crystal & symmetry & case & functional & result & observed \\
\hline
GaBNP & P3m1 & (11-20) surface, 4.8 Å film & DFT-HSE06 & calculated minimum vertical band gap 2.294 eV & - \\
GeO2 & I41/amd & - & HISS & calculated minimum vertical band gap 6.831 eV & GeO2 (rutile, P42/mnm): band gap 4.68 eV (10 K, optical absorption) \\
monoclinic HfH$_{2}$S$_{2}$ & No. 12 & - & HSE06+D3(BJ) & calculated minimum vertical band gap 3.052 eV & - \\
orthorhombic CaO$_{2}$ & No. 33 & -3% (001) biaxial strain & BLYP & calculated minimum vertical band gap 3.140 eV & - \\
LuRhH6 & R-3m & - & MS0 & calculated minimum vertical band gap 2.441 eV & - \\
LaLi2InO4 & P-3m1 & - & r²SCAN+D3(BJ)-ATM & calculated minimum vertical band gap 2.518 eV & - \\
monoclinic W$_{4}$SnS$_{10}$ & No. 8 & - & HISS & calculated minimum vertical band gap 0.224 eV & - \\
trigonal Al$_{3}$P$_{2}$Sb & No. 156 & -0.8% strain applied along the [11-20] axis & mBEEF & calculated minimum vertical band gap 1.309 eV & - \\
chalcopyrite AgInSe$_{2}$ & No. 122 & +0.5% (110) biaxial strain & r²SCANh & calculated minimum vertical band gap 0.982 eV; strain energy 0.317 meV atom⁻¹; mean in-plane stress σ$_{∥}$ (positive = tensile) 0.366 GPa & unstrained AgInSe2 (I-42d): band gap 1.18 eV \\
rhombohedral CsSrBr$_{3}$ & No. 148 & - & DFT-HSE06 & calculated minimum vertical band gap 5.718 eV & - \\
monoclinic ordered In$_{0.5}$Ga$_{0.5}$S$_{0.75}$Se$_{0.25}$ & No. 8 & (100) in-plane biaxial strain of +3%, no out-of-plane cell relaxation & HISS & calculated minimum vertical band gap 1.682 eV & - \\
Ag2HgSnSe4 & Pmn21 & +3% uniaxial strain along [010] & DFT-HSE06 & calculated minimum vertical band gap 0.454 eV & - \\
trigonal MgSnSeO$_{6}$ & No. 149 & - & DFT (LDA) & calculated minimum vertical band gap 1.988 eV & - \\
trigonal Cd$_{2}$Hg$_{4}$S$_{3}$Se$_{3}$ & No. 156 & (0001) in-plane biaxial strain of +3.6%, no out-of-plane cell relaxation & DFT-HSE06 & calculated minimum vertical band gap 0.305 eV & - \\
rhombohedral LaScO$_{3}$ & No. 148 & - & DFT-HSE06 & calculated minimum vertical band gap 5.747 eV & LaScO3 (Pnma): band gap 6.0 eV (onset of optical conductivity) \\
rhombohedral KIF$_{6}$ & No. 148 & - & DFT-HSE06 & calculated minimum vertical band gap 5.006 eV & - \\
tetragonal Mg$_{4}$Bi$_{2}$O & No. 139 & - & DFT-HSE06 & calculated minimum vertical band gap 1.068 eV & - \\
tetragonal Li$_{2}$RaSiS$_{4}$ & No. 121 & (100) surface plane, film thickness 16.5 Å & DFT-HSE06 & calculated minimum vertical band gap 3.699 eV & - \\
rhombohedral GeTe & - & - & DFT-HSE06 & calculated minimum vertical band gap 1.074 eV & - \\
zinc-blende ZnSe & - & +1.5% strain applied along the [001] axis & PBE0-1/3 & calculated minimum vertical band gap 3.637 eV & unstrained ZnSe (zincblende, F-43m): band gap 2.7 eV (298 K) \\
rhombohedral SrAg$_{2}$PbCl$_{6}$ & No. 148 & 3 GPa & DFT-PBEsol & calculated minimum vertical band gap 3.322 eV & - \\
monoclinic Zr$_{2}$TiS$_{3}$Se$_{3}$ & No. 8 & ultrathin sheet, layer number N = 1 & HSEsol & calculated minimum vertical band gap 1.006 eV & - \\
Al2Ti2O7 & C2/c & +2.25% uniaxial strain along [001] & DFT-HSE06 & calculated minimum vertical band gap 5.548 eV & - \\
rhombohedral Ca$_{2}$SbI & No. 166 & - & DFT (LDA) & calculated minimum vertical band gap 1.294 eV & - \\